First-principles data

the strontium magnesium antimonide SrMg2Sb2 [C2/m, monoclinic] was studied in revTPSS, where its calculated band gap equals 1.0 eV.

Within DD-r2SCANH with spin-orbit coupling, GaAl3O6 [R3] is found to have a calculated band gap of 8.7 eV. When GaAl3O6 (alloy, R-3c) is measured, the band gap is 7.88 eV (film, XPS energy-loss onset).

fcc Cu (at p = 1.5 GPa) was studied in PW91, where its calculated band gap equals 0.0 eV. In the lab, Cu (Fm-3m) at ambient pressure shows a band gap of 0 eV (a metal, no gap).

Cu2As4S3Cl2 [P21/m] was studied in HSE06 hybrid DFT, where its calculated band gap equals 2.6 eV.

Sn3WO8 [Immm] was studied in r2SCAN meta-GGA, where its calculated band gap equals 0.0 eV.

An atomically thin sheet of iron rhodium oxide FeRhO4 was studied in DFT (PBE), where its calculated band gap equals 0.0 eV.

CuCl [P-3m1] was studied in r2SCAN meta-GGA, where its calculated band gap equals 1.3 eV. Experimentally, CuCl (γ) has a band gap of 3.4 eV (direct).

the lithium strontium antimonide LiSrSb [Pnma, orthorhombic] (start: r²SCAN) was studied in GW (G0W0 from r2SCAN), where its calculated band gap equals 1.6 eV.

SbOCl [C2/m, monoclinic] was studied in HSE06+D3, where its calculated band gap equals 3.5 eV.

Within HSE06 hybrid DFT, defect chalcopyrite CdAl2Se4 [I-4] is found to have a calculated band gap of 3.1 eV. Measurements on CdAl2Se4 (I-4) find a band gap of 2.95 eV (single crystal, 295 K, transmittance and reflectance).

Within HSE06 hybrid DFT, the lithium magnesium tantalum oxide LiMg2Ta3O10 [Amm2, orthorhombic] is found to have a calculated band gap of 4.9 eV.

Within HSE06 hybrid DFT, NaTa3O8 [I-4] is found to have a calculated band gap of 4.5 eV.

The (001) face of potassium iodide KI [Fm-3m, cubic] (10.8-Å-thick slab) was studied in HSE06@PBE, where its calculated band gap equals 4.8 eV. Experimentally, bulk KI (NaCl structure, Fm-3m) has a band gap of 6.07 eV.

ScGaO3 [R3m] was studied in r2SCAN meta-GGA, where its calculated band gap equals 3.7 eV.

half-Heusler ScNiSb [F-43m] (+2.25% biaxial strain in the (001) plane, other dimensions held) was studied in GW (G0W0 from PBE), where its calculated band gap equals 0.5 eV. In the lab, unstrained ScNiSb (F-43m) shows a band gap of 0.38 eV (Arrhenius fit of resistivity).

CH3BF2 [P21/m] was studied in HSE06 hybrid DFT, where its calculated band gap equals 9.1 eV.